Computed values

Ba2PbSrTe4 [P2/m, #10] was studied in PBEsol, where its lowest zone-centre optic mode frequency (negative when imaginary) equals 35.83 cm^-1, its relative permittivity εr (electronic contribution, averaged over directions) equals 7.998 and its n∞ (orientational average) equals 2.828.
Cu4ScInAl2Se8 [Amm2] was studied in PET-MAD-S 1.6 (machine-learned potential), where its atomic volume equals 22.9 Å3/atom.
Within r²SCAN, Ca5Mg4Rh4 [I4/m, #87] is found to have an average partial charge on calcium by Bader partitioning of 1.25 e, an average partial charge on magnesium by Bader partitioning of 1.33 e and an average partial charge on rhodium by Bader partitioning of -2.89 e.
K3B6O10Cl [R3m] was studied in r²SCAN+D4, where its atomic volume equals 12.8 Å3/atom. When K3B6O10Cl (R3m) is measured, the volume is 12.99 Å³/atom (296 K, diffraction).
Within r²SCAN, Ba2Pd4Sn3Zn [P-4m2, #115] is found to have an atomic volume of 23.8 Å3/atom.
Within r²SCAN+rVV10, SSb3Y5 [P63/mcm, #193] is found to have an atomic volume of 25.1 Å3/atom.
Within r²SCAN+U, Ag2CoScF7 [Imma] is found to have an a-axis hole effective mass of 3.4 m_e.
Within r²SCAN+rVV10, VNi3(112) [I4/mmm] deposited on YAg(111) [Pm-3m] is found to have a work per unit area to separate the interface into two free surfaces of 3.06 J m-2, a shortest film–substrate distance of 2.56 Å and a ΔΦ (VNi3 relative to YAg) of 1.67 eV.
Within r²SCAN with HSE06 band edges, a vacant Ca site in Ca6GaN5 [P63/mcm, #193] (remark: further charges may be stable) is found to have an unpaired electron count at charge +4 of 0.00, an unpaired electron count at charge +3 of 1, an unpaired electron count at charge +2 of 0.00 and an unpaired electron count at charge -2 of 0.00.
tungstic oxide [P-421m, #113] was studied in r²SCAN, where its ΔE_hull equals 10 meV/atom, its cohesive energy (E_coh) equals 6.43 eV/atom, its theoretical density equals 6.73 g/cm^3 and its heat of formation with spin-orbit effects included equals -2.288 eV/atom. Experiment gives WO3 (P21/c) a cohesive energy of 2439.8 kJ/mol (standard enthalpy of atomisation at 298 K), a density of 7.16 g/cm³ and a formation enthalpy of -819.4 kJ/mol.
C2GeSi7 [Imm2, #44] was studied in r²SCAN, where its theoretical density equals 3.025 g/cm^3, its average nearest-neighbor distance equals 2.137 Å, its cell parameter a equals 3.531 Å, its b lattice parameter equals 3.567 Å, its cell length c equals 25.57 Å and its ⟨d⟩ from the C site to its 4 NNs equals 2.049 Å.
Within r²SCAN+rVV10 shifted to the HSE06 gap, CH2N6O2 [P-1, #2] is found to have a RI (long-wavelength limit) of 1.80, a clamped-ion dielectric permittivity ε(∞) of 3.23, a refractive index n (λ = 589 nm) of 1.85, a Δn (long-wavelength limit) of 0.403, a birefringence at 589 nm of 0.440 and an Abbe number Vd of 22.
Within r²SCAN shifted to the HSE06 gap, Y2CuO4 [Cmce] is found to have a direct-transition absorption onset at α = 1 × 10⁴ cm⁻¹ of 3.43 eV, a calculated excess of the optical onset over the energy gap of 0.60 eV, a direct-transition absorption onset at α = 10 × 10⁴ cm⁻¹ of 3.45 eV, a direct-transition absorption coefficient α(589 nm) of 0.00 per μm and an ideal PCE at 0.5 μm absorber thickness (direct transitions only) of 1.3 %.
Within r²SCAN, Cu2CdSiTeS3 [Cm] is found to have a Pugh ratio (K/G) of 2.56, a longitudinal sound velocity of 4.74 km s⁻¹, a transverse sound velocity of 2.40 km s⁻¹, a mean sound speed of 2.69 km s⁻¹, a characteristic Debye temperature Θ of 290 K and a minimum lattice thermal conductivity κ_min of 0.70 W/m-K.
Within r²SCAN+rVV10, V(110) [Im-3m] deposited on PtIn2(110) [Fm-3m] is found to have a work per unit area to separate the interface into two free surfaces of 3.23 J m-2, a shortest film–substrate distance of 2.49 Å and a ΔΦ (V relative to PtIn2) of 0.47 eV.
W on In2AsP(110) was studied in r²SCAN, where its interface energy equals 1.66 J m-2.
Within r²SCAN, NiPtRhZn [I-4m2, #119] is found to have a mean imaginary dielectric constant ε₂ due to interband transitions at wavelengths of 800 to 2500 nm of 40.
Within r²SCAN+rVV10, Ba2Ni3 [P-3m1] is found to have a mean Bader basin volume V_Bader of Ba of 41.6 Å³ and a mean Bader basin volume V_Bader of Ni of 16.4 Å³.
Al4CaSr [F-43m, #216] was studied in r²SCAN, where its bare intraband plasma frequency ħω_p equals 5.56 eV, its lowest plasmon energy equals 12.84 eV, its −ε1/ε2 at 633 nm equals 0.43, its total solar absorptance of an opaque surface equals 34 %, its VLT (10 nm film) equals 29 % and its mean imaginary dielectric constant ε₂ due to interband transitions at wavelengths of 800 to 2500 nm equals 31.
Bi3LaSr3 [P213, #198] was studied in r²SCAN+rVV10, where its mean Bader basin volume V_Bader of Sr equals 21.7 Å³, its mean Bader basin volume V_Bader of La equals 27.0 Å³ and its mean Bader basin volume V_Bader of Bi equals 53.6 Å³.
Within r²SCAN+rVV10, La2GaSb4 [P-4m2] (remark: metallic, and in good metals electrons carry most of the heat) is found to have a Pugh ratio (K/G) of 1.91, a longitudinal sound velocity of 3.83 km s⁻¹, a transverse sound velocity of 2.13 km s⁻¹, a mean sound speed of 2.37 km s⁻¹, a characteristic Debye temperature Θ of 230 K and a minimum lattice thermal conductivity κ_min of 0.48 W/m-K.
MgMn3Se3Te [P3m1, #156] was studied in LDA (remark: not the ground state; doubtful: it includes the strain energy of another functional's geometry), where its E_f equals -0.10 eV/atom.
Pb2(BO3)Br [P321] was studied in r²SCAN, where its Pb RMS displacement per axis at 0 K equals 0.037 Å, its B RMS displacement per axis at 0 K equals 0.057 Å, its O RMS displacement per axis at 0 K equals 0.065 Å and its Br RMS displacement per axis at 0 K equals 0.060 Å.
LaCu6Si2 [P4/mmm] was studied in r²SCAN, where its bulk modulus B equals 124 GPa.